DFT results

DFT-r2SCAN gives ZrIrSn [P-62m] a mean Bader charge (Zr) of 1.71 e, a mean Bader charge (Ir) of -1.89 e and a mean Bader charge (Sn) of 0.18 e.
DFT-HSE06 gives N at the Se position in Y2Hf2O5Se2 [No. 139] (remark: further charges may be stable) a transition level above valence band (0/-1) of 0.62 eV and a transition level below conduction band (0/-1) of 2.48 eV.
r²SCAN+rVV10 gives P6_3/mmc Tl(0001) on a P4_12_12 SiO2(001) substrate a shortest distance across of 2.39 Å and an interface dipole of -3.41 eV.
DFT-PBEsol gives TaNi [No. 129] ((001) in-plane biaxial strain of -0.75%) a calculated band gap of 0.0 eV.
When Zn2La (Imma) is measured, the formation enthalpy is -101 kJ/mol (at 298 K, by solution calorimetry in tin). DFT-PBEsol predicts that Zn2La [No. 227] has a formation energy of -0.3 eV per atom.
DFT (LDA) predicts that TlIn4Br3I2 [No. 12] has a mean electron effective mass of 0.21 electron masses.
r²SCAN+U and HSE06 predicts that CoInGa2O6 [C2/c] has a static dielectric constant of 12.
DFT-r2SCAN predicts that Sr4Ag2Zn [No. 166] has a calculated band gap of 0.0 eV.
r²SCAN+rVV10 predicts that Ba4RhAsI2 [No. 10] has an electrons per atom (filled shells, Ba 5p) of 6.0, a band centre from the valence band top (filled shells, Ba 5p) of -13.00 eV, an electrons per atom (filled shells, Rh 4d) of 9.2, a band centre from the valence band top (filled shells, Rh 4d) of -0.57 eV, an electrons per atom (filled shells, As 4s) of 1.8 and a band centre from the valence band top (filled shells, As 4s) of -8.52 eV.
DFT-r2SCAN gives Zr12Zn3Al [No. 123] a mean Bader basin volume (Zr) of 19.7 Å³, a mean Bader basin volume (Zn) of 23.0 Å³ and a mean Bader basin volume (Al) of 24.1 Å³.
HSE06 + SOC gives electron carriers in monoclinic AgO a Seebeck coefficient at 300 K (doping 1e+18 per cm³) of -596 μV/K, a Seebeck coefficient at 300 K (doping 1e+19 per cm³) of -398 μV/K, a Seebeck coefficient at 300 K (doping 1e+20 per cm³) of -203 μV/K and a Seebeck coefficient at 300 K (doping 1e+21 per cm³) of -50 μV/K.
HSE06 + SOC predicts that electron carriers in SrCa8Sb6 [No. 148] has a Seebeck coefficient at 900 K (doping 1e+18 per cm³) of -689 μV/K, a Seebeck coefficient at 900 K (doping 1e+19 per cm³) of -492 μV/K, a Seebeck coefficient at 900 K (doping 1e+20 per cm³) of -296 μV/K and a Seebeck coefficient at 900 K (doping 1e+21 per cm³) of -118 μV/K.